{"compound": "tetrafluorobenzene (C6H2F4)", "space_group": "P21/c", "system": "external pressure of 8 GPa", "method": "HSE06+D3(BJ)", "theoretical band gap [eV]": 4.6}
{"compound": "Li3Sc(BO3)2", "space_group": "P21/c", "method": "r2SCAN", "remark": "without LO-TO splitting", "highest zone-center phonon [cm⁻¹]": 1345}
{"compound": "Cu7Ag", "space_group": "Pmmm", "method": "r2SCAN", "plasma energy (a) [eV]": 8.6, "plasma energy (b) [eV]": 8.9, "plasma energy (c) [eV]": 8.3}
{"compound": "quaternary Heusler MnFeCoGe", "method": "r2SCAN", "shear modulus [GPa]": 96}
{"compound": "platinum monosulfide (PtS)", "space_group": "P42/m", "method": "HSE06 + spin-orbit coupling", "undoped Seebeck coefficient with scattering by density of states (600 K) [μV/K]": -965, "undoped Seebeck coefficient with scattering by density of states (900 K) [μV/K]": -646}
{"compound": "Y2Cu3Al", "space_group": "Fmmm", "method": "r2SCAN", "states at the Fermi level [per eV per atom]": 0.68}
{"compound": "AgGa2AsTe2", "space_group": "I-4m2", "method": "r2SCAN", "lowest optical phonon at the zone centre (negative if imaginary) [cm⁻¹]": 31.60}
{"compound": "Ni2Pd3B", "space_group": "P4332", "system": "double counting: fixed, bands: pbesol, kelvin: 600", "method": "PBEsol+DMFT at 600 K with a fixed double counting", "magnetic ions' share of the states at the poorer edge of the gap by DMFT, taken as 0 if there is no gap or a wide band sets it [%]": 0.00}
{"compound": "BaNbF6", "space_group": "R-3m", "method": "r2SCAN shifted to the HSE06 gap", "refractive index at 589 nm (across c)": 1.62, "refractive index at 589 nm (along c)": 1.64}
{"compound": "Ba2GaSe4", "space_group": "P21/c", "method": "r2SCAN+D3", "theoretical least direct gap [eV]": 1.33, "measured": "band gap = 1.63 eV (UV/vis/NIR diffuse reflectance)"}
{"compound": "KSrInAs2", "space_group": "C2/m", "method": "r2SCAN+rVV10", "mean Bader charge (K) [e]": 0.76, "mean Bader charge (Sr) [e]": 1.40, "mean Bader charge (In) [e]": 0.66, "mean Bader charge (As) [e]": -1.41}
{"compound": "MgAgAu", "space_group": "Imm2", "method": "r2SCAN", "plasma frequency [eV]": 8.24, "rms Fermi velocity [×10⁵ m/s]": 12.5, "resistivity times mean free path [×10⁻¹⁶ Ω m²]": 9.28, "lowest plasma frequency [eV]": 7.98, "highest plasma frequency [eV]": 8.54, "resistivity times mean free path along best axis [×10⁻¹⁶ Ω m²]": 8.66}
{"compound": "Sr2Cu2Cl7", "space_group": "C2/m", "method": "r2SCAN+rVV10", "energy above hull [meV/atom]": 105, "cohesive energy [eV/atom]": 3.77, "density [g/cm³]": 2.90}
{"compound": "Ag2Ta2Se5", "space_group": "P21/c", "method": "r2SCAN+rVV10", "density [g/cm³]": 7.98, "energy above competing phases [meV/atom]": 41, "cohesive energy [eV/atom]": 4.68, "states at Fermi level [per eV per atom]": 0.33}
{"compound": "CaScS2F", "space_group": "P4/nmm", "system": "at 300 K", "method": "r2SCAN", "frequency below which heat is carried in 100 nm grains (50%) [cm-1]": 118, "frequency below which heat is carried in 100 nm grains (90%) [cm-1]": 244}
{"compound": "SrSn2O3", "space_group": "Pnma", "system": "temperature: 300, mass of: Sr, mass: 40.1", "method": "Boltzmann equation in r2SCAN, with Sr's mass set to 40.1", "share of the lattice thermal conductivity that is tunnelling between modes at 300 K by the Boltzmann equation in r2SCAN, with one element's mass changed [%]": 7.41, "share of the heat-carrying phonons' scattering that is by four-phonon collisions at 300 K by the Boltzmann equation in r2SCAN, with one element's mass changed [%]": 5.7, "free path beyond which half of the heat is carried at 300 K by the Boltzmann equation in r2SCAN, with one element's mass changed [nm]": 23.5, "lattice thermal conductivity along a at 300 K by the Boltzmann equation in r2SCAN, with one element's mass changed [W/(m K)]": 2.44, "lattice thermal conductivity along b at 300 K by the Boltzmann equation in r2SCAN, with one element's mass changed [W/(m K)]": 6.20, "lattice thermal conductivity along c at 300 K by the Boltzmann equation in r2SCAN, with one element's mass changed [W/(m K)]": 1.96}